Crystal & Symmetry & Case & Theory & Remark & Result & experiment \\
\hline
HfN(10-10) slab & #194 & film 5.4 angstroms in thickness & SevenNet-0 (machine-learned potential) & - & surface formation energy 1.85 J/m2 & - \\
CuFeVO5 & #15 & - & DFT (r2SCAN) & - & modulus of rigidity (G) 51 GPa; modulus of elasticity in tension 133 GPa & - \\
C-type Lu2Si2O7 & - & - & GW (G₀W₀@r2SCAN) & - & computed E_g (direct) 7.60 eV; quasi-particle pole strength at the valence band top 0.80; Z(CBM) 0.86; computed band-gap energy (incl. SOC) 7.52 eV; computed direct band gap with SOC 7.52 eV & optical gap 7.15 eV (10 K, exciton peak in synchrotron VUV luminescence excitation) \\
Ge-I & - & defect pair of C at a substitutional site and C at a substitutional site & hybrid DFT (HSE06) & - & binding energy (positive means attraction) for (C_Ge-C_Ge)^{×} from C_Ge^{×} + C_Ge^{×} -1.11 eV; binding energy (positive means attraction) for (C_Ge-C_Ge)′ from C_Ge^{×} + C_Ge^{×} + e⁻ -0.88 eV; binding energy (positive means attraction) for (C_Ge-C_Ge)′′ from C_Ge^{×} + C_Ge^{×} + 2 e⁻ -0.76 eV; binding energy (positive means attraction) for (C_Ge-C_Ge)′′′ from C_Ge^{×} + C_Ge^{×} + 3 e⁻ -0.69 eV & - \\
YbNb3O6 & #182 & - & hybrid DFT (HSE06) & - & computed E_g (direct) 0.21 eV & - \\
AlIr2Cu21 & #10 & - & HSE12 & - & computed VBM–CBM gap 0.00 eV & - \\
ZrRh5In4 & #123 & - & DFT (r2SCAN) & - & ⟨q_Bader⟩(Zr) 1.68 e; ⟨q_Bader⟩(Rh) -0.85 e; ⟨q_Bader⟩(In) 0.64 e & - \\
YCuS2 & P21/c & - & DFT (r2SCAN) & - & conduction-band density-of-states effective mass 0.52 m₀; N_C (300 K) 9.5e+18 per cm³; energy difference between the first and second conduction bands 0.85 eV; hole eff. mass 0.85 m₀; hole density-of-states effective mass 1.1 m₀; effective density of states in the valence band at 300 K 2.9e+19 per cm³ & - \\
Ga2SiS & #122 & - & PET-OMat-S (machine-learned potential) & - & frequency of the lowest Γ-point optical mode (negative values denote imaginary frequencies) 82.00 1/cm & - \\
HfCu6Zn5 & #65 & - & DFT (r2SCAN) & - & real part of the dielectric constant at a wavelength of 633 nm -7.8; imaginary dielectric function ε_2(633 nm) 29 & - \\
Y2AuTe & #63 & temperature: 300, mass of: Au, mass: 89.0 & Boltzmann equation in the hybrid HSE06, with Au's mass set to 89 & without scattering by electrons; metallic, and in good metals electrons carry most of the heat; the lattice part leaves out scattering by electrons, so may be too high & ⟨κ_l⟩ (300 K, BTE, HSE06, one element assigned a different mass) 5.06 W/(m K); phonon thermal conductivity κ_ph in the best heat-conducting direction at 300 K from HSE06 Boltzmann transport, with the mass of one atomic species altered 7.21 W/(m K); phonon thermal conductivity κ_ph in the lowest-κ direction at 300 K, from the Boltzmann equation with the HSE06 hybrid functional and a modified mass for one element 2.39 W/(m K); ratio of maximum to minimum directional lattice thermal conductivity at 300 K from the Boltzmann transport equation with HSE06 and a modified atomic mass for one element 3.01; HSE06-BTE mean phonon thermal conductivity κ_ph at 300 K with no isotope disorder and the mass of one element substituted 5.11 W/(m K); a-axis lattice thermal conductivity at 300 K (BTE, HSE06, atomic mass of one element modified) 5.57 W/(m K) & - \\
Ag6ZnSn & #2 & - & DFT (r2SCAN) & - & number of electrons in occupied 5p states per Sn atom 3.2; E_F-referenced center of mass of the occupied Sn 5p partial DOS -3.23 eV & - \\